[LDA] SnGe3Se4 in Pm: K0 = 40 GPa
[r2SCAN] La21Mn8C12Sb7 in Fm-3m: calculated SOC-corrected band gap = 0.00 eV
[r2SCAN+rVV10] SiSbTe3 in R-3, two-dimensional structure, 4-layer-thick film: cleavage energy Ecl = 0.31 J m-2
[r2SCAN] HfNb3Fe8 in P3m1: Hf spin moment magnitude (with SOC) = 0.44 Bohr magnetons, net spin moment with SOC = 16.77 μB per formula unit
[r2SCAN] FeSbO4 in Cmmm, 121Sb Mössbauer spectrum: isomer shift at Sb nuclei (InSb standard) = 7.87 mm/s, Sb quadrupole coupling constant = -4.76 mm/s, electric field gradient Vzz at Sb = 10.9 ×10²¹ V/m², Sb-site field-gradient asymmetry parameter = 0.80
[HSE06] half-Heusler ScNiBi in F-43m, Te on Bi's site (remark: further charges may be stable): transition level ε(+/0) measured from the VBM = 0.24 eV, transition level ε(+/0) measured down from the CBM = 0.02 eV
[r2SCAN+rVV10] RbAgSe in P63/mmc: convex hull distance ΔE_hull = 0.0 meV/atom, atomisation energy per atom = 3.03 eV atom⁻¹, density = 5.23 g/cm^3
[r2SCAN] Ca2PtAlO6 in P21/c, temperature: 300 K (remark: metallic, and in good metals electrons carry most of the heat; the lattice part leaves out scattering by electrons, so may be too high): lattice thermal conductivity along the a axis within a single 100 nm grain = 4.8 W/(m·K), single-grain lattice thermal conductivity κl (b axis, 100 nm grain) = 5.1 W/(m·K), intragrain lattice thermal conductivity along c for a grain size of 100 nm = 5.4 W/(m·K)
[r2SCAN] Sc6Ni2Cu in Immm: abs. cross section per particle volume (small sphere in water, 400–700 nm) = 19 μm²/μm³, abs. cross section per particle volume (small sphere in water, 700–1350 nm) = 5.4 μm²/μm³
[r2SCAN] BaEu2Ti2O7 in I4/mmm: ab-plane effective electron mass = 1.8 m_0, electron effective mass along c = 14 m_0
[rev-vdW-DF2] SrPt3Al2 in P6/mmm: min. optical phonon freq. at Γ (imag. as negative) = 42.42 1/cm
[r2SCAN] MgPd5Zn4 in P4/mmm: electric field gradient Vzz at Mg = -0.66 ×10²¹ V/m², Mg-site field-gradient asymmetry parameter = 0.00, Mg quadrupolar coupling constant CQ (absolute value) = 3.16 MHz, highest nuclear quadrupole resonance frequency of magnesium = 0.948 MHz
[r2SCAN] SrSc2O4 (130) in Cmcm: valence band maximum below the vacuum level = 4.66 eV
[r2SCAN] zincospiroffite (Zn2Te3O8): V/N = 14.8 Å^3/atom [lab value: volume = 14.82 Å³/atom (diffraction)]
[r2SCAN + spin-orbit coupling] BaLaCuSe3 in Cmcm: undoped thermopower S at 900 K with relaxation time inversely proportional to the DOS = -750 uV/K
[r2SCAN+rVV10] C14H10N2NiO4S4 in P-1: elastic stiffness C45 = 16.6 GPa, elastic stiffness C46 = -3.5 GPa, elastic stiffness C56 = -12.8 GPa